Computed values

TiSiC₂ (P3m1, No. 156) | MACE-MPA-0 (machine-learned potential) | shear modulus (Hill average): 54.46 GPa | Young's modulus (Hill average): 146.2 GPa | elastic constant C11: 284.9 GPa | elastic constant C12: 125.8 GPa | elastic constant C13: 134.9 GPa | elastic constant C33: 142.6 GPa
zinc-blende ZnSe (F-43m), -2% uniaxial strain along [111] | PBEsol | shear modulus (Hill average): 28.68 GPa | Young's modulus (Hill average): 75.52 GPa | energy relative to the unstrained cell: 3.099 meV/atom | Poisson's ratio (Hill average): 0.317 | longitudinal speed of sound in a polycrystal: 4.440 km/s; vs lab value: unstrained ZnSe (F-43m): shear modulus = 29.1 GPa, Young's modulus = 67 GPa (polycrystal, standard CVD), Poisson's ratio = 0.29, longitudinal speed of sound = 4.58 km/s
B1 cesium iodide | PBEsol | shear modulus (Hill average): 4.47 GPa | Young's modulus (Hill average): 11.69 GPa | elastic constant C11: 25.01 GPa | elastic constant C12: 2.61 GPa | elastic constant C44: 2.15 GPa | highest zone-centre vibration of the computed cell: 64.88 cm⁻¹; vs lab value: CsI (CsCl type, Pm-3m): shear modulus = 7.24 GPa (298 K, Hill average of measured single-crystal constants, ultrasonic pulse); CsI (cubic, Pm-3m): Young's modulus = 18 GPa (polycrystal, 293 K)
2H-silicon carbide (P6₃mc, No. 186), under biaxial strain of +4.5% in the (10-10) plane | PBEsol | shear modulus (Hill average): 169.2 GPa | Young's modulus (Hill average): 376.3 GPa | energy relative to the unstrained cell: 65.88 meV/atom | mean in-plane stress, positive in tension: 21.26 GPa | Poisson's ratio (Hill average): 0.112; vs lab value: unstrained SiC (hexagonal (α)): shear modulus = 192 GPa (ceramic, 293 K, high purity, hot-pressed powder); unstrained SiC (phase not stated): Young's modulus = 410 GPa (dense ceramic), Poisson's ratio = 0.19 (ceramic, sintered)
NaCl-type strontium oxide | PET-OMAD-S (machine-learned potential) | shear modulus (Hill average): 55.85 GPa | Young's modulus (Hill average): 138.4 GPa | elastic constant C11: 173.5 GPa | elastic constant C12: 45.70 GPa | elastic constant C44: 51.05 GPa | Poisson's ratio (Hill average): 0.239; vs lab value: shear modulus = 58.1 GPa (298 K), Young's modulus = 143 GPa (cubic, 293 K, polycrystal average from single-crystal data), C11 = 172.6 GPa (single crystal, 200 K), C12 = 47 GPa, C44 = 59.5 GPa (single crystal, 200 K), Poisson's ratio = 0.235 (isotropic average of measured elastic constants)
InGaS2 (P4/mmm) | SevenNet-l3i5 (machine-learned potential) | shear modulus (Hill average): 22.37 GPa | Young's modulus (Hill average): 59.49 GPa | elastic constant C11: 83.52 GPa | elastic constant C12: 50.89 GPa | elastic constant C13: 36.44 GPa | elastic constant C33: 110.8 GPa
Ta₂MoN₃ (P-6m2, No. 187) | PET-OMAD-S (machine-learned potential) | shear modulus (Hill average): 182.9 GPa | Young's modulus (Hill average): 462.2 GPa | elastic constant C11: 550.7 GPa | elastic constant C12: 192.3 GPa | elastic constant C13: 193.6 GPa | elastic constant C33: 685.2 GPa
roquesite (copper indium sulfide) | PET-OMAD-S (machine-learned potential) | shear modulus (Hill average): 22.42 GPa | Young's modulus (Hill average): 60.97 GPa | elastic constant C11: 87.97 GPa | elastic constant C12: 63.51 GPa | elastic constant C13: 65.06 GPa | elastic constant C33: 89.80 GPa
wurtzite beryllium sulfide (P6₃mc, No. 186) | PBE | shear modulus (Hill average): 65.38 GPa | Young's modulus (Hill average): 159.0 GPa | elastic constant C11: 186.8 GPa | elastic constant C12: 53.43 GPa | elastic constant C13: 35.94 GPa
FeSi-type osmium monosilicide | r2SCAN | shear modulus (Hill average): 84.97 GPa | Young's modulus (Hill average): 226.4 GPa | elastic constant C11: 264.6 GPa | elastic constant C12: 204.7 GPa | elastic constant C44: 165.1 GPa
cubic boron arsenide, under biaxial strain of +0.75% in the (001) plane | PBEsol | shear modulus (Hill average): 126.9 GPa | Young's modulus (Hill average): 289.4 GPa | energy relative to the unstrained cell: 1.435 meV/atom | mean in-plane stress, positive in tension: 2.279 GPa | Poisson's ratio (Hill average): 0.140; vs lab value: unstrained BAs (cubic, F-43m): Young's modulus = 388 GPa (single crystal), Poisson's ratio = 0.22; unstrained BAs (zincblende, F-43m): shear modulus = 128 GPa (single crystal, averaged)
fcc lanthanum | PET-OMAD-S (machine-learned potential) | shear modulus (Hill average): 1.61 GPa | Young's modulus (Hill average): 4.74 GPa | elastic constant C11: 30.51 GPa | elastic constant C12: 26.46 GPa | elastic constant C44: 1.39 GPa | Poisson's ratio (Hill average): 0.472; vs lab value: C11 = 34.5 GPa (fcc, single crystal, 298 K, metastable fcc phase), C12 = 20.4 GPa (fcc, single crystal, 298 K, metastable fcc phase), C44 = 18 GPa (fcc, single crystal, 298 K, metastable fcc phase), Poisson's ratio = 0.28 (fcc, polycrystal, derived from measured elastic moduli); La (dhcp, P63/mmc): shear modulus = 14.9 GPa, Young's modulus = 36.6 GPa (300 K)